r2SCAN+U run on HfVO4 (P2/c, no. 13) finished: density = 7.90 g/cm³, energy above competing phases = 13 meV/atom
r2SCAN run on TiP-type ZrAs (P63/mmc) finished: vibrational free energy (50 K) = 32 meV/atom, vibrational free energy (100 K) = 29 meV/atom, vibrational free energy (200 K) = 12 meV/atom, vibrational free energy (298 K) = -15 meV/atom, vibrational free energy (600 K) = -143 meV/atom, vibrational free energy (1000 K) = -373 meV/atom
r2SCAN+rVV10 run on zincblende cadmium(II) selenide (F-43m, no. 216) finished: elastic constant (C11) = 64.6 GPa, elastic constant (C12) = 48.8 GPa, elastic constant (C44) = 21.6 GPa
HSE06 run on ordered Ba0.5Ca1.5Rh3Cu (R3m, no. 160), -1.2% axial strain in the [0001] direction finished: volume = 18 Å³/atom
r2SCAN run on Nd(OH)Se (P21/m, no. 11) (remark: 4f levels left out) finished: energy above hull = 0.0 meV/atom, density = 5.35 g/cm³
r2SCAN+rVV10 with HSE06 band edges run on R-3c CaCO3(21-34)/F-43m SiC(110) heterojunction finished: valence offset (film less substrate) = -2.49 eV, conduction offset (film less substrate) = 2.42 eV
r2SCAN run on orthorhombic-I hafnium dioxide finished: volume = 11 Å³/atom [expt.: volume 11.04 Å³/atom (diffraction)]
r2SCAN run on RhPd8Cu2 (C2/m, no. 12) finished: nearest neighbours (Rh–Pd) = 2.66 Å, nearest neighbours (Pd–Cu) = 2.68 Å, nearest neighbours (Pd–Pd) = 2.70 Å
r2SCAN+rVV10 run on BaAuBi3 (Pmn21, no. 31) finished: states at Fermi level with spin-orbit coupling = 0.43 per eV per atom
r2SCAN+U run on KCeP4O12 (P21/c, no. 14) finished: site moments (Ce) = 0.95 μB
r2SCAN, with independent particles run on Ho6HgS4 (Cmcm, no. 63) finished: film's extinction coefficient k at 365 nm = 1.49, film's refractive index n at 365 nm = 1.76
r2SCAN run on La6Co13Sn (001) (I4/mcm, no. 140), terminated by half a layer of Sn over 2 La finished: moment within spheres of topmost atoms (Co) = 1.87 μB